Formula; Symmetry; Case; Functional; Remark; Result; expt.
Nb5W; P4/mmm; -; r²SCAN; -; V/N 17.6 A^3/atom; -
ordered MoAs0.5P0.5; P-6m2; -; PBEsol; -; "ρ_0λ averaged over transport directions 11.16 10⁻¹⁶ Ω m²; ab-plane ρ × λ 12.77 10⁻¹⁶ Ω m²; ρ_0 × λ (∥ c) 8.922 10⁻¹⁶ Ω m²; Poisson's ratio (Voigt–Reuss–Hill average) 0.254; aggregate compressional wave velocity V_P 6.874 km/s; polycrystalline transverse sound velocity 3.945 km/s"; -
wurtzite HgS; P63mc; -; PET-OMAD-S (machine-learned potential); -; lowest zone-center optical phonon frequency (negative if imaginary) 19.39 cm⁻¹; -
Be5Pt; F-43m; -; PET-OMAD-S (machine-learned potential); without LO-TO splitting; top zone-centre optical mode 880 cm⁻¹; -
WC; R-3m; -; r²SCAN; -; net magnetic moment μ 0.00 Bohr magnetons per atom; -
In3TaSe4; I-43m; -; HSE06 with spin-orbit coupling; -; "E_g,dir − E_g (HSE06+SOC) 0.00 eV; spin–orbit lowering of the HSE06 gap E_g 0.04 eV"; -
Pm2SnI2; R-3m; -; optB86b-vdW; -; "density 6.05 g/cm3; energy relative to competing phases -21 meV/atom; D(E_F) 0.23 per eV per atom"; -
Sr3SnSe2S2; Cm; -; r²SCAN; -; V/N 29.3 A^3/atom; -
BeSn(BO3)F; P3; -; r2SCAN+rVV10; -; V/N 12.1 A^3/atom; -
NiAs-type PdTe; -; (0001) biaxial strain, ε = +0.75%; WC; -; "DOS within ~0.2 eV of E_F 0.508 states/eV per atom; average v_F 5.870 10⁵ m/s"; -
TaMo; Pm-3m; -; PBEsol; -; "DOS within ~0.4 eV of E_F 0.657 states/eV per atom; Hill-averaged shear modulus G_H 89.02 GPa; polycrystalline Young's modulus (Hill) 238.6 GPa; max. Γ phonon freq. (computed cell) 229.5 cm⁻¹; alloy formation energy referenced to the Im-3m phases of molybdenum and tantalum -191.4 meV/atom; Poisson's ratio (Voigt–Reuss–Hill average) 0.340"; -
rocksalt SrS; Fm-3m; -; r²SCAN; -; calculated E_g (direct) 3.428 eV; smallest direct gap 4.83 eV (NaCl type, single crystal, 2 K, direct gap at X point)
KTaN2; Cm; -; HSE06; -; calculated bandgap 2.60 eV; KTaN2 (Pbca): band gap 2.5 eV (powder, diffuse reflectance)
Rb2(N3)(OCN); Fmm2; -; r2SCAN+rVV10; -; formation energy from the elements -0.68 eV per atom; -
ordered GaTe0.5Se0.5; P63mc; sheet, 4-layer stack; r2SCAN+D3(BJ); -; cleavage energy 0.28 J m⁻²; -
B2 SiRu; -; -; r²SCAN; -; "DOS within ~0.2 eV of E_F 0.113 states/eV per atom; Drude ħω_p (rms average over x, y and z) 5.758 eV; ρ_0λ averaged over transport directions 17.84 10⁻¹⁶ Ω m²"; -
PtCu2Te; I-4; -; r²SCAN; -; "G 17 GPa; Young's modulus 49 GPa"; -
TiN; -; -3.6% [110] uniaxial strain, lateral dimensions fixed; SevenNet-0 (machine-learned potential); -; lowest zone-center optical phonon frequency (negative if imaginary) 497.1 cm⁻¹; -
ordered MoGe0.5Si0.5; Fm-3m; -; SevenNet-0 (machine-learned potential); -; lowest zone-center optical phonon frequency (negative if imaginary) -68.09 cm⁻¹; -
NaO3Br; R3m; -; SevenNet-0 (machine-learned potential); -; formation energy from the elements -0.60 eV per atom; NaO3Br (P213): formation enthalpy -334.09 kJ/mol (298 K)
beta-Si3N4; P63/m; Ce_Si, substitution level 1/12; HSE06; -; "calculated widest band gap in the vicinity of the Fermi level 2.785 eV; calculated ε(lowest unoccupied) − ε(highest occupied) 2.785 eV"; undoped Si3N4 (amorphous): band gap 5.0 eV (approximate value)
α-BeO; -; at 5 GPa; HSE03; -; calculated E_g (direct) 9.495 eV; BeO (wurtzite, P63mc) at ambient pressure: band gap 10.6 eV
TmTl6; Fm-3m; -; PBEsol, Reuss's bound at 300 K; -; Reuss lower bound on the bulk modulus at T = 300 K from GGA-PBEsol 39 GPa; -
Ba3Sb2Te4F4; P3m1; -; r2SCAN+rVV10; -; net magnetic moment μ 0.00 Bohr magnetons per atom; -
α-GeS; -; sheet, 3-layer stack; rev-vdW-DF2; -; cleavage energy 0.49 J m⁻²; -
Tl4VBr6; Im-3m; -; r2SCAN+U+rVV10; -; V/N 35.9 A^3/atom; -
K2HfZr3O9; P21/m; -; r²SCAN; -; net magnetic moment μ 0.00 Bohr magnetons per atom; -
Sr2PdO3; Immm; -; r²SCAN; -; CBM effective mass 0.52 m0; -
RbBi(IO3)4; Cc; -; r2SCAN+rVV10; -; "density 5.67 g/cm3; energy relative to competing phases 12 meV/atom; cohesive energy (E_coh) 3.12 eV per atom"; -
LaGe2TaO8; I-4m2; -; PBEsol; -; "C44 54.33 GPa; max. Γ phonon freq. (computed cell) 862.9 cm⁻¹; Poisson's ratio (Voigt–Reuss–Hill average) 0.338; aggregate compressional wave velocity V_P 6.417 km/s; polycrystalline transverse sound velocity 3.171 km/s; Debye temperature from elastic constants 455.3 K"; -
wurtzite ZnS; P63mc; temperature: 900, doping: 20; a relaxation time of 10 fs in r2SCAN; -; "doping-optimized n-type power factor at 900 K for a 10 fs scattering time 8.8 μW/(cm K²); maximum p-type power factor at 900 K (τ = 10 fs) 60.0 μW/(cm K²)"; -
ordered Zr0.5Ti0.5NiSn; P-4m2; -; PBE; -; V/N 18.4 A^3/atom; -